[HSE06] RaSc2F8 [C2]: calculated least direct gap = 8.90 eV, calculated band gap with spin-orbit coupling = 8.86 eV, calculated least direct gap with spin-orbit coupling = 8.86 eV
[r2SCAN] TiZn3 [P63/mmc]: electrons per atom (filled shells, Ti 3d) = 3.5, band centre from the Fermi level (filled shells, Ti 3d) = -1.51 eV, electrons per atom (filled shells, Zn 3d) = 10, band centre from the Fermi level (filled shells, Zn 3d) = -7.54 eV
[PBEsol] calcite-type gallium borate [R-3c]: formation energy = -2.20 eV per atom
[PBEsol] In3TeSeS [P3m1]: lowest optical phonon at the zone centre (negative if imaginary) = 54.01 cm⁻¹
[r2SCAN] PtScF6 [P-1]: distance to the next valence band of its spin = 0.88 eV
[r2SCAN shifted to the HSE06 gap] tetragonal Pr2MoO6 [I41/acd]: refractive index at long wavelengths = 2.09, electronic permittivity = 4.38, refractive index at 589 nm = 2.15, birefringence at long wavelengths = 0.062, birefringence at 589 nm = 0.071, Abbe number = 27
[r2SCAN] Ru3GaAl2 [Cmmm]: unscreened plasma energy of free electrons = 7.15 eV, least unscreened plasma energy over polarisations = 6.93 eV, lowest plasmon = 2.12 eV, width of clear window above plasmon = 0.00 eV, plasmonic quality −ε1/ε2 at 633 nm = 1.0, sunlight absorbed by an opaque piece = 32 %
[HSE06 + spin-orbit coupling] lead(II) sulfate [Pnma], n-type carriers: Seebeck coefficient at 300 K (doping 1e+18 per cm³) = -666 μV/K, Seebeck coefficient at 300 K (doping 1e+19 per cm³) = -468 μV/K, Seebeck coefficient at 300 K (doping 1e+20 per cm³) = -277 μV/K, Seebeck coefficient at 300 K (doping 1e+21 per cm³) = -110 μV/K
[r2SCAN] MoFe4Ru [F-43m]: magnetisation = 1.54 T, spin polarisation at Fermi level = -54 %
[PBEsol] Au2Ag2Ga [P4/mbm], -3% uniaxial strain along [110] (remark: doubtful): energy relative to the unstrained cell = 5.108 meV/atom
[r2SCAN+rVV10] I4/mcm CuAl2(110) on R-3c Ga2O3(0001): shortest distance across = 1.87 Å, interface dipole = 1.26 eV
[r2SCAN+rVV10] VTc (111)/tantalum dioxide (110) junction: work of separation = 3.09 J/m², shortest distance across = 1.97 Å, contact potential = 0.592 eV
[r2SCAN] Ir2Ga2Sn [Pbcn], (201) surface: surface energy = 1.51 J/m²
[r2SCAN] CsRbAl2F8 [R-3]: field gradient Vzz (Cs) = -4.81 ×10²¹ V/m², field gradient's asymmetry (Cs) = 0.00, quadrupole coupling size (Cs) = 0.399 MHz, highest NQR line (Cs) = 0.085 MHz, field gradient Vzz (Rb) = -0.41 ×10²¹ V/m², field gradient's asymmetry (Rb) = 0.00
[optB86b-vdW] rubidium chlorate [R3m]: formation energy = -0.87 eV per atom; vs measured: formation enthalpy = -403 kJ/mol (at 298 K, from a table of recommended values)
[r2SCAN] EuSbO4 [P21/c]: volume = 12.9 Å³ per atom
[HSE06] SrSn4(110) surface [Cmcm], 4.6 Å film (remark: doubtful): work function = 3.50 eV
[r2SCAN+rVV10] 2D heterostructure bismuth telluride/tin disulfide: binding energy = 13.2 meV/Å², spacing = 3.42 Å
[r2SCAN+rVV10] Tl3Cu3Ta2S8 [C2]: elastic constant (C44) = 6.0 GPa, elastic constant (C55) = 12.1 GPa, elastic constant (C66) = 13.9 GPa, elastic constant (C15) = -0.7 GPa, elastic constant (C25) = -1.7 GPa, elastic constant (C35) = 2.6 GPa
[HSE06] BaTeSe3(100) surface [Pnma], Te termination above 3 Se, from the bulk band edges: surface ionization energy = 5.08 eV
[r2SCAN+U+rVV10] Co2TaAsO6 [P-3] (remark: the magnetic order is undecided): magnetic moment = 0.00 μB per atom
[HSEsol+SOC] HfTaNbCu [F-43m]: volume = 16.9 Å³ per atom
[r2SCAN] MgTeO4 [Pnc2]: elastic constant (C44) = 152 GPa, elastic constant (C55) = 72.7 GPa, elastic constant (C66) = 93.4 GPa
[r2SCAN+rVV10] alpha-magnesium sesquicarbide: onset of strong absorption (10 per μm) = 3.264 eV, reflectance at 589 nm = 20.74 %, refractive index at 589 nm = 2.673, extinction coefficient at 589 nm = 0.000, refractive index at 193 nm = 1.223, extinction coefficient at 193 nm = 0.884
[r2SCAN] Ti4MoWC4 [Pm], +1.5% biaxial strain in the (001) plane: lowest optical phonon at the zone centre (negative if imaginary) = 125.5 cm⁻¹
[r2SCAN] Mg2Ir3Zn [P63/mmc]: field gradient Vzz (Mg) = -0.78 ×10²¹ V/m², field gradient's asymmetry (Mg) = 0.00, quadrupole coupling size (Mg) = 3.77 MHz, highest NQR line (Mg) = 1.13 MHz, field gradient Vzz (Zn) = -8.91 ×10²¹ V/m², field gradient's asymmetry (Zn) = 0.00
[r2SCAN+U] Na7Co2O6 [Cc]: mean Bader basin volume (Na) = 9.0 Å³, mean Bader basin volume (Co) = 15.8 Å³, mean Bader basin volume (O) = 19.6 Å³
[r2SCAN+rVV10] zinc (0001)/palladium diselenide monolayer contact: unrelaxed work of separation = 0.495 J/m², spacing = 2.84 Å, work function of the contact = 4.330 eV, change of vacuum level on adding the sheet = 0.212 eV
[PBEsol+DMFT] L10 CoPt: largest lasting moment of a d shell in the paramagnet = 1.413 μB, largest instantaneous moment of a d shell = 1.852 μB, mass enhancement of the quasiparticles = 3.300
[r2SCAN] Cr0.5Mn0.5As [P63/mmc], disordered solid solution: mixing energy = -0.4 meV/atom, interaction parameter = -0.003 eV per shared site, net spin moment = 1.70 μB/atom, density = 6.17 g/cm³, volume above Vegard's law = 1.5 %
[AM05] BeGaB [F-43m]: density of states within about 0.2 eV of the Fermi level = 0.045 states/eV per atom, shear modulus (Hill average) = 113.7 GPa, Young's modulus (Hill average) = 271.0 GPa, elastic constant C11 = 328.2 GPa, elastic constant C12 = 55.33 GPa, elastic constant C44 = 100.7 GPa
[r2SCAN and r2SCAN+rVV10] NaSrP [P-62m]: refractive indices for light polarised (across c) = 2.593, refractive indices for light polarised (along c) = 2.582